formula; space group; case; theory; remark; result; experiment
rhombohedral Ba₂La₂ZnW₂O₁₂; R-3; (10-17) facet, O termination above O, O and O, from the bulk band edges; hybrid DFT (HSE06); -; surface ionization potential 7.39 eV; -
hexagonal MnAuS₂; P-6m2; -; DFT (r2SCAN); -; average volume per atom 19.2 Å³ per atom; -
amorphous Sb35As20Sn15Se30; -; -; r²SCAN+rVV10; a learned potential made the glass; "harmonic c_V at 100 K 0.196 kJ/(kg K); harmonic c_V at 150 K 0.223 kJ/(kg K); harmonic c_V at 200 K 0.235 kJ/(kg K); harmonic c_V at 250 K 0.241 kJ/(kg K); harmonic c_V at 300 K 0.244 kJ/(kg K); harmonic c_V at 400 K 0.247 kJ/(kg K)"; -
I-42m Cu2ZnSiTe4(001) on Pm-3m SrTiO3(100); -; -; r²SCAN+rVV10; -; "ideal work of separation 0.665 J/m2; closest atomic contact across the interface 1.92 Å; interfacial dipole energy 1.92 eV"; -
hexagonal GdHg₃; P6₃/mmc; -; DFT (r2SCAN); -; "Gd-5d N(E_F) per eV per Gd atom 1.02; Gd-4f N(E_F) per eV per Gd atom 0.066; Hg-5d N(E_F) per eV per Hg atom 0.019"; -
rhombohedral NaPuBr₆; R-3; -; r²SCAN+U; -; "nearest-neighbour Pu–Br distance 2.70 Å; nearest-neighbour Na–Br distance 3.00 Å"; -
monoclinic K₂Co₃V₂O₈(OH)₂; C2/m; -; r²SCAN+U; -; "modulus of the vanadium nuclear quadrupole coupling e²Qq/h 0.467 MHz; highest pure quadrupole resonance frequency of vanadium 0.100 MHz; V_zz at the H nucleus 3.82 ×10²¹ V/m²; electric field gradient asymmetry η at the hydrogen nucleus 0.02; modulus of the hydrogen nuclear quadrupole coupling e²Qq/h 0.264 MHz; highest pure quadrupole resonance frequency of hydrogen 0.199 MHz"; -
hexagonal ThNiIn; P-62m; -; PBEsol+SOC; -; "superconducting gap Δ 0.032 meV; λ_L 87 nm; coherence length 1500 nm; renormalized Sommerfeld coefficient γ_0(1 + λ_ep) 5.8 mJ/(K² mol of formula units); sum of the spin-up and spin-down DOS at the Fermi energy 0.58 per eV per atom; plasma energy ħω_p 2.7 eV"; -
cubic K₂IrCl₆; Fm-3m; -; hybrid DFT (HSE06); -; max abs(m) in Ir atomic spheres 0.61 μB; ordered moment 0.8 μB (for Ir)
monoclinic Rb₃NpO₄(OH)₂·3H₂O; C2/c; -; DFT (r2SCAN); -; "4p orbital population per Rb atom (occupied states) 6.0; occupied Rb 4p band centre relative to the VBM -9.05 eV; 6d orbital population per Np atom (occupied states) 1.8; occupied Np 6d band centre relative to the VBM -2.90 eV; 5f orbital population per Np atom (occupied states) 3.6; occupied Np 5f band centre relative to the VBM -1.52 eV"; -
Pb3Zn3SeTe5; P2/m; -; PET-OMAD-S (machine-learned potential); -; bulk modulus 49 GPa; -
CuZn2InTe2Se2; C2; -; HSE06 with spin-orbit coupling; -; calculated band gap E_g 1.30 eV; -
SrBiO3; P21/c; -; r²SCAN for the defects, against the other code's G0W0 band edges; -; "p-type limit of E_F − E_V(G0W0) 0.45 eV; n-type Fermi-level limit below the G₀W₀ conduction band edge 0.41 eV"; -
tetragonal Pb₂ZrTiO₆; P4mm; -; GW (G0W0 from r²SCAN); -; "calculated direct band gap 4.29 eV; quasiparticle weight at the valence band maximum 0.77; Z(CBM) 0.83; calculated electronic band gap E_g with SOC included 3.61 eV; calculated lowest direct bandgap including spin-orbit interaction 3.98 eV"; -
orthorhombic C₅H₄O₃; P2₁2₁2₁; -; r²SCAN+rVV10; -; "hole effective mass along [100] 4.0 m₀; m*_h,∥c 6.8 m₀; m_h* along b 7.7 m₀"; -
3R-InAgO₂; -; +1.12% shear strain between [1-100] and [11-20]; SCAN+rVV10; doubtful; harmonic mean of the directional hole effective masses 1.090 m₀; -